Within r²SCAN+rVV10, CoCrTe4 [P2/m] is found to have an energy per unit area required to peel a layer from the bulk of 29.1 meV/Å², an E_exf of 122 meV atom⁻¹, an E_exf (unrelaxed layer) of 40.5 meV/Å², a density of states D(E_F) of the free-standing layer of 0.41 per eV per atom and a monolayer WF of 5.28 eV.

Mn₂Mo₃O₈ [P6₃mc] (based on the r²SCAN + U crystal structure) was studied in HSE06, where its theoretical electronic band gap equals 2.6 eV.

Within PBEsol+D3(BJ), C₁₇H₁₀N₅O₈Se₄ [P1̄] (constrained to the C₁₇H₁₀N₅O₈S₄ lattice) is found to have a hole effective mass m_h* harmonically averaged over directions of 1.991 m_e.

Within LDA, Pb₃ZnSSe₃ [Amm2] is found to have a formation energy of -0.5 eV per atom.

Sc₂NiZn [Amm2] (constrained to the Y₂NiZn lattice) was studied in r²SCAN (remark: without LO-TO splitting), where its ω_max(Γ) equals 202 1/cm.

Within r²SCAN, FeMo2Se4 [P-1] is found to have an electron occupation of the 3d subshell per iron atom of 6.8, a DOS-weighted average of E − E_VBM over occupied Fe 3d states of -1.87 eV, an electron occupation of the 4d subshell per molybdenum atom of 5.2, a DOS-weighted average of E − E_VBM over occupied Mo 4d states of -2.92 eV, an electron occupation of the 4p subshell per selenium atom of 4.3 and a DOS-weighted average of E − E_VBM over occupied Se 4p states of -3.40 eV.

Within r²SCAN+rVV10, Au₂In₂SeS₃ [C2] is found to have a theoretical electronic band gap of 1.2 eV.

Within HSE06+D3, WMoS₄ [Pm] is found to have a theoretical electronic band gap of 1.3 eV. Experimentally, WMoS4 (alloy, P63/mmc) has a band gap of 1.4 eV (photoluminescence at ambient conditions).

Within r²SCAN, CaGa₂O₄ [Pna2₁] is found to have an elastic tensor component C11 of 176 GPa, an elastic tensor component C12 of 61.2 GPa, an elastic tensor component C13 of 78.2 GPa, an elastic tensor component C22 of 121 GPa, an elastic tensor component C23 of 37.3 GPa and an elastic tensor component C33 of 167 GPa.

NpBr₃ [Cmcm] was studied in r²SCAN+rVV10, where its effective mass of electrons along the crystallographic b axis equals 21 m_e and its m_e* along a equals 27 m_e.

Within BLYP, CaHfIrAl [F4̄3m] is found to have a theoretical E_g (direct) of 1.524 eV.

Within r²SCAN, Li₂SrNiH₈ [P3̄m1] is found to have a lithium electric field gradient (V_zz) of -0.131 ×10²¹ V/m², an EFG asymmetry (Li) of 0.00, a size of the Li NMR quadrupolar coupling C_Q of 0.127 MHz, a highest Li NQR frequency of 0.063 MHz, a strontium electric field gradient (V_zz) of 3.09 ×10²¹ V/m² and an EFG asymmetry (Sr) of 0.00.

Within PBE0, the complex formed by iron at the gallium position and hafnium at the gallium position in monoclinic Ga₂O₃ is found to have an association energy (positive means attraction) for Fe_Ga⁰ + Hf_Ga⁺¹ ⇌ (Fe_Ga–Hf_Ga)⁺¹ of 0.05 eV and an association energy (positive means attraction) for Fe_Ga⁻¹ + Hf_Ga⁺¹ ⇌ (Fe_Ga–Hf_Ga)⁰ of 0.62 eV.

SrPtZn11 [C2/m] was studied in r²SCAN, where its strontium electric field gradient (V_zz) equals -3.41 ×10²¹ V/m², its EFG asymmetry (Sr) equals 0.75, its size of the Sr NMR quadrupolar coupling C_Q equals 25.2 MHz and its highest Sr NQR frequency equals 3.99 MHz.

TaNiAl [Imma] was studied in PBEsol, where its formation energy equals -0.5 eV per atom.

A selenium vacancy in SiSe₂ [P2₁/c] (4e site (0.49, 0.19, 0.73)) was studied in r²SCAN+rVV10 with HSE06 band edges, where its no-phonon line energy for hole trapping by the defect in charge state -1 equals 2.65 eV, its structural relaxation energy after a defect of charge -1 captures a hole equals 0.70 eV, its mean phonon energy ħω for hole capture at q = -1 equals 28 meV, its classical nonradiative hole-trapping barrier (defect charge -1 before capture) equals 1.35 eV, its E_em (radiative h⁺ capture, initial charge -1) equals 1.94 eV and its PL band width W(300 K) for hole capture by the -1 state equals 0.47 eV.

Within r²SCAN, Ba₂IrNbO₆ [Fm3̄m] is found to have an elastic tensor component C11 of 347 GPa, an elastic tensor component C12 of 105 GPa and an elastic tensor component C44 of 77.6 GPa.

Mn₃Fe [I4/mmm] was studied in r²SCAN, where its net magnetization equals 1.4 μB per atom.

K₂ZrGe₂O₇ [C2/c] (evaluated at temperature T = 300 K) was studied in r²SCAN, where its cubic anharmonic force as a percentage of the harmonic force at classical thermal displacements equals 16, its percentage contribution of four-phonon processes to the scattering of heat-carrying phonons equals 21 and its wave-like tunneling share of κ_L in percent equals 26.

Within r²SCAN, Ba₃Au₄Zn₂Al₂ [P3̄m1] is found to have a density of states at the Fermi energy including spin-orbit interaction of 0.56 per eV per atom.

CdS [P42/mnm] was studied in Stillinger-Weber (force field), where its compression modulus equals 64 GPa. Experiment gives CdS (wurtzite, P63mc) a bulk modulus of 62.7 GPa.

Hf₂Ti₃C₄ [C2/m] was studied in r²SCAN, where its compression modulus equals 203 GPa.

Within r²SCAN, Y₂Cu₃Si [Pmm2] is found to have a compression modulus of 91 GPa.

Within r²SCAN, Y5ZrAg4 [P4/mmm] is found to have a nearest-neighbour bond length d(Y–Ag) of 3.12 Å and a nearest-neighbour bond length d(Y–Zr) of 3.38 Å.